DFT results

When Cu<sub>4</sub>Ni<sub>2</sub>Pt<sub>3</sub> (C2/m) is calculated with DFT-r2SCAN, the net magnetic moment is 0.21 μB/atom.

When LiO (F-43m) is calculated with MS2, the volume is 10.8 Å³/atom. Experiment gives LiO (P63/mmc) a volume of 8.47 Å³/atom (diffraction).

When Al replacing Sn (Al<sub>Sn</sub>) in Ag<sub>2</sub>BaSe<sub>4</sub>Sn (I222) (in the growth limit that most favours this defect) is calculated with r2SCAN+rVV10 with HSE06 band edges (remark: Its formation energy is below zero at every Fermi level, so either the crystal takes up this defect in bulk, or a competing phase that would limit it isn't listed), the formation energy with Fermi level in mid gap is -0.56 eV.

We ran r2SCAN+rVV10 on AgAlAu<sub>6</sub>Zn<sub>2</sub> (P2<sub>1</sub>) and found that its shear modulus is 23 GPa and its Young's modulus is 64 GPa.

We ran r2SCAN+rVV10 on CdCsSe<sub>3</sub>Tb (Cmcm) (temp. 600 K) and found that its lattice thermal conductivity within one 100 nm grain (a) is 0.81 W/(m K), its lattice thermal conductivity within one 100 nm grain (b) is 0.27 W/(m K) and its lattice thermal conductivity within one 100 nm grain (c) is 0.63 W/(m K).

When Ru4RhAl (P-6m2) is calculated with PET-MAD-S 1.6 (machine-learned potential) (remark: without LO-TO splitting), the highest zone-center phonon frequency is 342 cm-1.

When Co replacing Fe (Co<sub>Fe</sub>) (next to 3 Fe and 5 Si) in Fe<sub>11</sub>Si<sub>5</sub> (Pm-3m) (sublattice concentration 1/22) is calculated with DFT-HSE06, the density of states within about 0.4 eV of the Fermi level is 0.369 states/eV per atom, the spin polarisation near the Fermi level is -32.26 %, the net spin moment of the cell is 49.15 μB and the largest spin moment on one atom is 2.950 μB.

We ran DFT-r2SCAN on MoRu<sub>7</sub> (P-6m2) and found that its volume is 13.8 Å³/atom.